Computed values

Calculations on Ca5Au4In [P4/mmm] with SevenNet-0 (machine-learned potential) yield a heat of formation of -0.8 eV/atom.
Calculations on calcium-ferrite-type CaGa2O4 [Pnma] with r²SCAN0 yield a calculated direct band gap of 6.66 eV, a calculated energy gap including spin-orbit interaction of 6.56 eV, a density of 5.75 g/cc and a decomposition energy (negative if stable) of 11 meV per atom.
With r2SCAN, we obtain for the Hf5Si3N(11-22) surface [P6_3/mcm] (top layer Si, then 2 Hf) an outward displacement of the outermost Si atoms relative to the slab centre of -0.17 angstrom.
Calculations on CsMg2Cd2As3 [P4mm] with HSE06 yield a calculated largest gap near E_F of 1.645 eV and a calculated E_LUMO − E_HOMO of 1.645 eV.
Calculations on braunite Mn7SiO12 with AM05 yield a cell volume per atom of 10 Å^3/atom. Measurements on it find a volume of 10.38 Å³/atom (diffraction).
Calculations on BSe [Fm-3m] with r²SCAN+rVV10 yield a heat of formation of 0.9 eV/atom.
Calculations on Cr2FeGaN [P4/mmm] with MACE-MPA-0 (machine-learned potential) yield a heat of formation of -0.2 eV/atom.
Calculations on Y2AgAuS4 [Pm] with PBEsol yield a heat of formation of -1.3 eV/atom.
Calculations on Ti2TeSe6 [C2/m] (at 300 K) with r²SCAN+rVV10 yield a κ_L,a of 2.8 W/(m·K), a lattice contribution to the b-axis thermal conductivity of 4.2 W/(m·K) and a lattice thermal conductivity κ_l in the c direction of 2.3 W/(m·K).
With r²SCAN+rVV10, we obtain for Mg3VS4 [R-3m] a maximum local moment m_max of 2.31 μ_B, a net magnetization of 0.00 T and an energetic preference for ferromagnetism over the lowest-lying alternative ordering of -260 meV per magnetic atom.
Calculations on tetragonal AgInSe2(103) on top of chalcopyrite CuInTe2(103) with r²SCAN+rVV10 yield a work of separation W_sep of 1.27 J m-2, a min. cross-interface atomic distance of 2.42 angstrom and an interface dipole Δ of 0.65 eV.
Calculations on Y2BiSbO6 [R3] with HSE06 (remark: doubtful) yield a heat of formation of -2.5 eV/atom.